strontium subnitride (Sr2N) (space group R-3m, #166) (in the Ca2N lattice) was studied in PBEsol, where its density of states within about 0.2 eV of the Fermi level equals 0.359 states/eV per atom, its mean Fermi velocity equals 4.139 10⁵ m/s, its Drude plasma energy (mean over directions) equals 2.728 eV, its Drude plasma energy (in the basal plane) equals 3.139 eV, its Drude plasma energy (along c) equals 1.617 eV and its resistivity times mean free path, ρλ (mean over directions) equals 29.09 10⁻¹⁶ Ω m².
AlGaH6 (space group Imma, #74) was studied in PBEsol, where its static dielectric constant equals 13.1.
NiMnO(AsO4) (space group C2/c) was studied in r²SCAN, where its density equals 4.87 g/cm³, its energy above competing phases equals 31 meV/atom and its cohesive energy equals 4.66 eV/atom.
BaMg(O2)2 (space group I4_1/amd, #141) was studied in r²SCAN, where its electronic permittivity equals 3.33, its lowest optical vibration at Γ equals -319 cm⁻¹ and its highest vibration at Γ, with the longitudinal shift equals 1029 cm⁻¹.
Within r²SCAN+rVV10, NaInGeTe4 (space group I-4, #82) is found to have a calculated Kane energy of the transition across the least direct gap of 0.06 eV.
Within PBE, MoRu2 (space group I4/mmm, #139) is found to have a density of states within about 0.2 eV of the Fermi level of 1.330 states/eV per atom and a mean Fermi velocity of 4.243 10⁵ m/s.
ThHg3 (space group P6_3/mmc, #194) was studied in PBEsol, where its volume equals 24.0 Å³/atom. In the lab, it shows a volume of 23.94 Å³/atom (diffraction).
Within PBE0, SrSnF6 (space group Fm-3m) is found to have a formation energy of -3.23 eV/atom.
Within LDA, 4H-silver (initial symmetry P63/mmc) (remark: doubtful) is found to have a mean Fermi velocity of 13.51 10⁵ m/s.
Within r²SCAN+rVV10, LaTiI6 (space group R3, #146) is found to have a density of 4.79 g/cm³, an energy above competing phases of 60 meV/atom and a cohesive energy of 3.54 eV/atom.
Within HSE06, defect chalcopyrite cadmium thioaluminate is found to have a calculated band gap of 4.02 eV. As measured, CdAl2S4 (I-4) has a band gap of 3.82 eV (single crystal, 295 K, transmittance and reflectance).
Within PBE, L12 LuPd3 is found to have a formation energy of -0.88 eV/atom.
Within DD-RSH-CAM with spin-orbit coupling, RbNaBr2 (space group R-3m) is found to have a calculated band gap of 7.27 eV.
Within HSE06@PBE, CuAu-ordered GaAlN2 (space group P-4m2) is found to have a calculated band gap of 4.17 eV.
K2Mn5Cl12 (space group C2/m) was studied in r²SCAN+U+rVV10, where its formation energy equals -1.75 eV/atom.
Nb3GaC2 (space group R3m) was studied in PBEsol, where its phonon-limited resistivity at 300 K along the best direction equals 40.35 μΩ cm, its ratio of the highest to the lowest resistivity by direction equals 2.22, its phonon-limited resistivity at 77 K by Ziman's formula equals 4.37 μΩ cm, its rise of the phonon-limited resistivity with temperature at 300 K equals 0.46 % per K, its Drude lifetime of the electrons at 300 K equals 14.2 fs and its plasma energy in PBEsol equals 2.64 eV.
zinc-blende boron phosphide (space group F-43m, #216) (-3% (001) biaxial strain) was studied in GFN1-xTB (tight binding), where its volume equals 11.5 Å³/atom. Experimentally, unstrained BP (F-43m) has a volume of 11.68 Å³/atom (diffraction).
Within PBEsol, ZrPtP (space group P-6m2, #187) (wavelength: 633, thickness: 10) is found to have a least plasma energy over polarisations of 3.92 eV, a ratio of the second-greatest to the greatest of the three principal plasma energies of 0.68, a reflectance at 633 nm of 48 %, a plasmonic quality −ε1/ε2 at 633 nm of 0.00, a lightness L* of 74 and a redness a* of 2.
tetragonal niobium oxyphosphate was studied in r²SCAN+rVV10, where its calculated band gap equals 3.88 eV.
Within r²SCAN with spin-orbit coupling, HgAl2Te4 (space group I-4) is found to have a band gap with spin-orbit coupling in r2SCAN of 1.30 eV.
Within PBEsol+DMFT at 600 K with a fixed double counting, Ba3CoN3 (space group P63/m) (double counting: fixed, kelvin: 600) is found to have a magnetic ions' share of the states at the poorer edge of the gap by DMFT, taken as 0 if there is no gap or a wide band sets it of 0.0 %.
fcc iridium (space group Fm-3m, #225) (+1.8% [001]/[110] shear strain) was studied in PBEsol, where its phonon-limited resistivity at 300 K equals 4.4 μΩ cm. As measured, unstrained Ir (Fm-3m) has a resistivity of 5.3 μΩ cm (293 K).
Within r²SCAN, Li2CaZn2As2 (space group R-3m, #166) is found to have a formation energy of -0.74 eV/atom.
tetragonal Sr2CaWO6 was studied in r²SCAN, where its density equals 5.94 g/cm³, its energy above competing phases equals 17 meV/atom and its cohesive energy equals 6.11 eV/atom.
TeCl2F2 (space group C2/c, #15) was studied in r²SCAN+D4, where its field gradient Vzz at Cl equals 29.16 10²¹ V/m², its asymmetry η of the gradient at Cl equals 0.16, its quadrupole resonance frequency of ³⁵Cl equals 28.92 MHz and its quadrupole coupling of ³⁵Cl equals 57.61 MHz.
Within PET-MAD-S 1.6 (machine-learned potential), zinc-blende indium phosphide (space group F-43m, #216) is found to have a mean lattice thermal conductivity at 300 K of 71.32 W/(m K) and a mean lattice thermal conductivity at 300 K with a single isotope of each element of 72.01 W/(m K). When InP (F-43m) is measured, the thermal conductivity is 70 W/(m K) (zincblende, 298 K).
Within LDA, rock-salt BaTe (space group Fm-3m) (+1% biaxial strain in the (110) plane) is found to have a volume of 41.1 Å³/atom. As measured, unstrained BaTe (Fm-3m) has a volume of 42.62 Å³/atom (diffraction).
IrAl2Si (space group P63/mmc) was studied in r²SCAN, where its volume equals 14.9 Å³/atom.
Li4Sr3Si2N6 (space group C2/m, #12) was studied in HSE06, where its calculated band gap equals 3.22 eV.
copper hydroxyfluoride (Cu(OH)F) (space group P2_12_12_1, #19) was studied in r²SCAN+rVV10, where its volume equals 8.5 Å³/atom. Measurements on Cu(OH)F (P21/c) find a volume of 9.87 Å³/atom (diffraction).
Within r²SCAN+rVV10, K3Mo2O7Br (space group P63/mmc) is found to have a density of 3.53 g/cm³, an energy above competing phases of 12 meV/atom and a cohesive energy of 5.00 eV/atom.
Within r²SCAN, Y3CI3 (space group P-31m, #162) is found to have a density of 5.11 g/cm³, a cohesive energy of 4.55 eV/atom and a states at Fermi level of 0.31 per eV per atom.